Simulation summary

Experimentally, unstrained Se (P3221) has a volume of 27.10 Å³/atom (diffraction).
Task: estimate the PBEsol+D3(BJ) result for trigonal Se [P3121] (-3% biaxial strain in the (10-10) plane).
Answer: volume 21.8 Å³ per atom

Task: estimate the DFT (r2SCAN) result for V₃Ni₂Ir₃ [Immm, No. 71].
Answer: largest spin moment within a sphere 0.96 μB